DFT results

## Cd3AsI3 [Pm]
hybrid DFT (HSE06) results
theoretical electronic band gap: 1.85 eV

## SrCrVO5 [C2/c]
r²SCAN+U and HSE06 results
band center of the strongest IR absorption: 594 cm^-1
integrated intensity of the strongest infrared absorption band: 1959 km/mol
total intensity of the IR-active modes: 7780 km/mol
frequency of the highest polar LO mode: 914 cm^-1

## BaSr2Fe2O6 [I4/mmm]
r²SCAN+U results
formation energy relative to the convex hull: 29 meV atom⁻¹
D_calc: 5.40 g cm⁻³

## Sr2WO5 [C2]
DFT (r2SCAN) results
bulk modulus B0: 63 GPa

## Im-3m Mo(100) on P213 PdGa(100)
r²SCAN+rVV10 results
work of interfacial separation: 3.61 J/m²
shortest nearest-neighbor distance across the interface: 2.58 Å
contact potential difference Φ(film) − Φ(substrate): -0.56 eV

## tetragonal MgSiAs2 (110)/tetragonal ZnGeAs2 (110) junction, lattice match 2
r²SCAN+rVV10 results
remark: this method missed its lab check
valence band discontinuity ΔEv (positive if higher in the film): -0.64 eV
conduction band discontinuity ΔEc (positive if higher in the film): 0.21 eV

## spinel magnesium thioindate
r²SCAN+rVV10 results
volume: 22.3 Å^3/atom
experimental value: volume 21.80 Å³/atom (diffraction)

## β-copper(I) gallium oxide
r²SCAN + SOC results
remark: The undoped crystal's own electrons and holes change the coefficient by 10 μV/K or more up to 10²⁰ per cm³ at 600 K and up to 10²¹ at 900 K, and the second set's often at heavier doping and lower temperature too. Those values, of which some even have their sign reversed, hang on the gap, and on giving electrons and holes the same relaxation time. r2SCAN usually makes a gap too narrow. HSE06 gives these bands a gap of 1.53 eV; The holes are so heavy that they may hop rather than move in bands, which the calculation assumes
undoped a-axis Seebeck coefficient at room temperature: -819 μV K⁻¹
undoped a-axis Seebeck coefficient at 600 K: -423 μV K⁻¹
undoped a-axis Seebeck coefficient at 900 K: -300 μV K⁻¹
thermoelectric power of the undoped crystal parallel to the b axis at room temperature: -820 μV K⁻¹
thermoelectric power of the undoped crystal parallel to the b axis at 600 K: -418 μV K⁻¹
thermoelectric power of the undoped crystal parallel to the b axis at 900 K: -289 μV K⁻¹

## Ba2PdPtZn6 [Fm-3m]
DFT (r2SCAN) results
E_form: -0.43 eV per atom

## Hf4CS5 [C2/m]
DFT (r2SCAN) results
C44: 63.7 GPa
C55: 45.4 GPa
C66: 65.6 GPa
C15: 1.5 GPa
C25: -8.0 GPa
C35: -12.0 GPa

## PdGeSe [Pca21]
DFT (r2SCAN) results
σ_abs/V for a small spherical nanoparticle in water at λ = 400–700 nm: 9.6 μm²/μm³
σ_abs/V for a small spherical nanoparticle in water at λ = 700–1350 nm: 2.3 μm²/μm³

## Zr3RhIrAuZn3 [P-6]
DFT (r2SCAN) results
Fermi-level density of states: 0.55 per eV per atom

## Ta2VC2 [C2/m]
DFT (r2SCAN) results
absorptive part of the interband relative permittivity at 0.5 eV: 55
absorptive part of the interband relative permittivity at 0.75 eV: 37
absorptive part of the interband relative permittivity at 1 eV: 33
absorptive part of the interband relative permittivity at 1.25 eV: 30
absorptive part of the interband relative permittivity at 1.5 eV: 26
absorptive part of the interband relative permittivity at 2 eV: 18

## NbWC2 [Pmc21], SL with (m, n) = (4, 4)
PET-OMat-S (machine-learned potential) results
volume: 11.1 Å^3/atom

## alpha-sodium metathioantimonite
r²SCAN+D3 results
theoretical electronic band gap: 1.01 eV
experimental value: band gap 1.73 eV (monoclinic, powder, 300 K, UV-Vis diffuse reflectance)

## C12H14CuN4O4 [Fdd2]
r²SCAN+rVV10 results
shear modulus G: 5.5 GPa
Young's modulus (Y): 14.5 GPa
Poisson's ratio (μ): 0.33
D_calc: 1.73 g cm⁻³
B: 11.5 GPa
universal anisotropy index A^U: 13

## Sr2AuSn3 [Cm]
DFT (r2SCAN) results
average atomic basin volume of strontium from Bader analysis: 20.7 Å³
average atomic basin volume of gold from Bader analysis: 31.6 Å³
average atomic basin volume of tin from Bader analysis: 32.7 Å³

## PrBO3 [P-1]
hybrid DFT (HSE06) results
E_form: -3.15 eV per atom

## Ba2MgBi2 [Cmc21], Mg antisite on the Ba site (Mg_Ba), lattice site 4a (0 0.03 0), growth environment most favourable for its incorporation
r²SCAN+rVV10 with HSE06 band edges results
defect formation energy of the +2 charge state for EF at the valence band edge: 1.59 eV
defect formation energy of the 0 charge state for EF at the valence band edge: 0.85 eV

## Ba3NdInS6 [R-3c]
r²SCAN+rVV10 results
shortest In–S bond length: 2.64 Å
shortest Nd–S bond length: 2.84 Å
shortest Ba–S bond length: 3.16 Å

## Cd2Mg5S4Se3 [R3m]
DFT (r2SCAN) results
D_calc: 3.396 g cm⁻³
average nearest-neighbor distance: 2.490 Å
lattice parameter a: 4.126 Å
lattice parameter c: 70.78 Å
average Mg-site bond length (4 nearest neighbors): 2.502 Å

## Ag2MnO2(PO4) [C2/m]
r²SCAN+U results
μ_Ag: -0.21 μ_B
μ_Mn: 2.57 μ_B

## LaPtIn3 [I4mm], biaxially strained by +2% in the (001) plane
DFT-PBEsol results
lowest q = 0 optical phonon frequency ν_opt (minus sign if imaginary): 28.22 cm^-1

## Cs2Rb3ReO6 [C2/m]
DFT (r2SCAN) results
VB1–VB2 splitting: 0.01 eV

## Nd3Si2O8Cl [C2/c], for T = 600 K
DFT (r2SCAN) results
upper cut-off frequency enclosing 50% of the integrated spectral thermal conductivity κ(ω) for 100 nm grains: 75 cm^-1
upper cut-off frequency enclosing 90% of the integrated spectral thermal conductivity κ(ω) for 100 nm grains: 562 cm^-1

## RbCoUN3 [P21/m]
DFT (r2SCAN) results
formation energy relative to the convex hull: 55 meV atom⁻¹
cohesive energy per atom: 4.99 eV per atom
D_calc: 6.60 g cm⁻³
E_form (SOC): -0.803 eV per atom

## Pd3AsSe [C2/m]
DFT (r2SCAN) results
lattice parameter a: 15.37 Å
b: 3.596 Å
lattice parameter c: 6.514 Å
D_calc: 8.774 g cm⁻³
average nearest-neighbor distance: 2.461 Å
conventional unit-cell parameter β: 95.81 degrees

## Ba2TaSnO6 [P4/mmm], -0.75% [110] uniaxial strain
DFT (r2SCAN) results
lowest q = 0 optical phonon frequency ν_opt (minus sign if imaginary): 70.49 cm^-1

## FeCo3 [Immm]
DFT (r2SCAN) results
Fermi-level density of states: 0.71 per eV per atom

## Pb4SbBr5 [C2/m]
SevenNet-l3i5 (machine-learned potential) results
lowest q = 0 optical phonon frequency ν_opt (minus sign if imaginary): 15.28 cm^-1

## HfNb3O6 [R-3], C dopant on an O site (C_O), 18f lattice site located at 0.02, 0.2, 0.67
r²SCAN with HSE06 band edges results
N_unpaired (q = +2): 0.00
N_unpaired (q = +1): 1
N_unpaired (q = 0): 0.00
N_unpaired (q = -1): 1
N_unpaired (q = -2): 0.00

## Cd4OF6 [P42/nmc]
DFT (r2SCAN) results
highest phonon frequency ω_max: 513 cm^-1
zone-center wavenumber νLO of the highest longitudinal mode: 513 cm^-1
average phonon wavenumber: 229 cm^-1
Debye temperature from the mean phonon frequency: 439 K
largest phonon band gap: 39 cm^-1
energy of zero-point lattice vibrations: 42.5 meV atom⁻¹